Simulation summary

## FeSO4 (space group Pnma), Li substituting for Fe, 1 in 8
r²SCAN results
lattice constant a: 8.707 Å
lattice constant b: 6.674 Å
lattice constant c: 4.793 Å
mean distance from the doped site to its 6 nearest neighbours: 2.157 Å
change in volume per atom: -1.749 %

## AlBaCu2 (space group R-3m)
GGA-PBEsol results
lattice constant a: 4.280 Å
lattice constant c: 16.82 Å
density: 5.443 g/cm³
mean distance to the nearest neighbour: 2.645 Å

## Ag2HfSe3 (space group C2/m), at 1 GPa
r²SCAN results
lattice constant a: 19.89 Å
lattice constant b: 3.908 Å
lattice constant c: 7.169 Å
density: 7.525 g/cm³
mean distance to the nearest neighbour: 2.583 Å
shortest distance from Hf to its first shell of neighbours: 2.538 Å

## CaIr4Y (space group F-43m)
GGA-PBEsol results
lattice constant a: 7.488 Å
density: 14.20 g/cm³
mean distance to the nearest neighbour: 2.799 Å
shortest distance from Ca to its first shell of neighbours: 3.104 Å
longest distance from Ca to its first shell of neighbours: 3.243 Å

## Cl3In (space group C2/m)
optB88-vdW results
lattice constant a: 6.464 Å
lattice constant b: 11.180 Å
lattice constant c: 6.286 Å
cell angle β: 109.68 degrees
expt.: a = 6.415, b = 11.09, c = 6.292 Å (229.99 K, X-ray diffraction, on the paper's own axes)

## tetragonal BiIO
r2SCAN+rVV10 results
lattice constant a: 3.991 Å
lattice constant c: 9.240 Å
expt.: a = 3.99, c = 9.21 Å (powder, 295 K, X-ray diffraction)

## AsGaInP (space group Cm)
r²SCAN results
lattice constant a: 13.61 Å
lattice constant b: 4.091 Å
lattice constant c: 7.081 Å
β of the conventional cell: 100.0 °

## Cu2GeSe3 (space group Cc)
GGA-PBEsol results
lattice constant a: 6.758 Å
lattice constant b: 11.76 Å
lattice constant c: 6.807 Å
density: 5.679 g/cm³
mean distance to the nearest neighbour: 2.377 Å
β of the conventional cell: 109.3 °
expt.: a = 6.77, b = 11.862, c = 6.771 Å (single crystal, 293 K, single-crystal X-ray diffraction, on the paper's own axes); Cu2GeSe3 (ZnS type): density 5.65 g/cm³ (X-ray)

## NbO4Ti (space group I-4m2)
r²SCAN results
lattice constant a: 3.903 Å
lattice constant c: 9.748 Å
density: 4.580 g/cm³
mean distance to the nearest neighbour: 1.996 Å
mean distance from Ti to its 6 nearest neighbours: 2.008 Å

## spinel Cr2NiO4 (space group Fd-3m)
LAK results
lattice constant a: 8.406 Å
expt.: a = 8.32 Å (H1_1 (spinel type), diffraction)

## AsInNa (space group C2/m), (001) in-plane biaxial strain of -1%
GGA-PBEsol results
lattice constant a: 10.77 Å
lattice constant b: 4.072 Å
lattice constant c: 7.690 Å
density: 4.818 g/cm³
mean distance to the nearest neighbour: 2.796 Å
shortest distance from In to its first shell of neighbours: 2.696 Å

## Cl6Na2PbSn (space group R3)
r²SCAN results
lattice constant a: 7.293 Å
lattice constant c: 18.67 Å
density: 3.386 g/cm³
mean distance to the nearest neighbour: 2.728 Å

## AuBr4Cl2CuRb2 (space group I4/mmm)
HSE results
lattice constant a: 7.642 Å
lattice constant c: 10.92 Å
density: 4.280 g/cm³
mean distance to the nearest neighbour: 2.644 Å
mean distance from Rb to its 12 nearest neighbours: 3.854 Å

## terbium iron garnet (Fe5O12Tb3)
PBE0 results
lattice constant a: 12.394 Å
expt.: a = 12.436 Å (garnet, 298 K)

## Al2GaP3 (space group P3m1), at a pressure of 2 GPa
r²SCAN results
lattice constant a: 3.838 Å
lattice constant c: 9.395 Å
density: 3.002 g/cm³
mean distance to the nearest neighbour: 2.349 Å
shortest distance from Al to its first shell of neighbours: 2.348 Å
longest distance from Al to its first shell of neighbours: 2.354 Å

## VZn3 (space group Pm-3m)
r²SCAN results
lattice constant a: 3.780 Å
density: 7.598 g/cm³
mean distance to the nearest neighbour: 2.673 Å
shortest distance from Zn to another atom: 2.673 Å
expt.: a = 3.848 Å (diffraction)

## CaBi2TiO6 (space group R3)
HSE results
lattice constant a: 5.786 Å
lattice constant c: 14.68 Å
density: 7.046 g/cm³
mean distance to the nearest neighbour: 2.065 Å
shortest distance from O to its first shell of neighbours: 1.883 Å
longest distance from O to its first shell of neighbours: 2.421 Å

## NbWTe4, sheet
r²SCAN results
lattice constant a: 3.624 Å
lattice constant b: 6.271 Å
mean distance to the nearest neighbour: 2.745 Å
height between the outermost atoms: 3.780 Å
shortest distance from Nb to its first shell of neighbours: 2.786 Å
longest distance from Nb to its first shell of neighbours: 2.826 Å

## CsLiO4S (space group F-43m)
HSE results
lattice constant a: 7.810 Å
density: 3.290 g/cm³
mean distance to the nearest neighbour: 1.790 Å

## 3R-MoSSe, (0001) in-plane biaxial strain of -0.75%
r2SCAN+D3(BJ) results
lattice constant a: 3.213 Å
lattice constant c: 19.00 Å
density: 6.072 g/cm³
mean distance to the nearest neighbour: 2.440 Å
shortest distance from Se to its first shell of neighbours: 2.516 Å
longest distance from Se to its first shell of neighbours: 2.516 Å

## B4LuY3 (space group Cm), (001) in-plane biaxial strain of +1.6%
r²SCAN results
lattice constant a: 7.179 Å
lattice constant b: 6.468 Å
lattice constant c: 6.591 Å
density: 5.469 g/cm³
mean distance to the nearest neighbour: 2.163 Å
shortest distance from Y to its first shell of neighbours: 2.611 Å

## Sc5MoN6 (space group C2/m), F substituting for N (site 2 of 2), 1 in 18
r²SCAN results
lattice constant a: 5.453 Å
lattice constant b: 9.457 Å
lattice constant c: 5.455 Å
mean distance from the doped site to its 6 nearest neighbours: 2.371 Å
change in volume per atom: 0.878 %

## α-PbO2 (space group Pbcn), H substituting for O, 1 in 16
r²SCAN results
lattice constant a: 5.070 Å
lattice constant b: 5.991 Å
lattice constant c: 5.502 Å
mean distance from the doped site to its 3 nearest neighbours: 2.296 Å
change in volume per atom: 1.620 %

## CdIn2SnAs4 (space group I-42m)
r²SCAN results
lattice constant a: 6.129 Å
lattice constant c: 12.12 Å
density: 5.547 g/cm³
mean distance to the nearest neighbour: 2.634 Å
mean distance from As to its 4 nearest neighbours: 2.644 Å

## Au4BaCaSi4 (space group Cmmm)
r²SCAN results
lattice constant a: 6.280 Å
lattice constant b: 10.11 Å
lattice constant c: 6.331 Å
density: 8.901 g/cm³
mean distance to the nearest neighbour: 2.651 Å

## cubic Nb3Sn
r2SCAN+D4 results
lattice constant a: 5.294 Å
expt.: a = 5.281 Å (beta-tungsten type, single crystal, cubic phase, above 43 K transformation, x-ray diffraction)

## LiAgC2 (space group P-6m2)
HSE results
lattice constant a: 3.831 Å
lattice constant c: 5.331 Å
density: 3.402 g/cm³
mean distance to the nearest neighbour: 1.704 Å
mean distance from Li to its 6 nearest neighbours: 2.297 Å

## BeBr4Li2 (space group I-42m)
r²SCAN results
lattice constant a: 5.982 Å
lattice constant c: 10.29 Å
density: 3.089 g/cm³
mean distance to the nearest neighbour: 2.293 Å

## CdI6Tl4 (space group P4/mnc)
PBE+D3 results
lattice constant a: 9.131 Å
lattice constant c: 9.654 Å
expt.: a = 9.222, c = 9.603 Å (Tl4HgBr6 type)

## Nb5Ag (space group Cmmm), +1.6% uniaxial strain along [001]
r²SCAN results
lattice constant a: 4.651 Å
lattice constant b: 13.46 Å
lattice constant c: 3.425 Å
density: 8.864 g/cm³
mean distance to the nearest neighbour: 2.804 Å
shortest distance from Ag to its first shell of neighbours: 2.888 Å

## Al3Co3TiW (space group P-4m2), Mn substitutional on W (MnW), substituted fraction x = 1/4
r²SCAN results
lattice constant a: 3.736 Å
lattice constant c: 7.715 Å
mean distance from the doped site to its 12 nearest neighbours: 2.633 Å
change in volume per atom: -0.909 %

## rhombohedral AlBiO3
HSE results
lattice constant a: 5.365 Å
lattice constant c: 13.36 Å
density: 8.496 g/cm³
mean distance to the nearest neighbour: 1.947 Å
mean distance from Al to its 6 nearest neighbours: 1.925 Å
expt.: a = 5.375, c = 13.391 Å (powder), density 8.201 g/cm³ (perovskite, from unit-cell volume)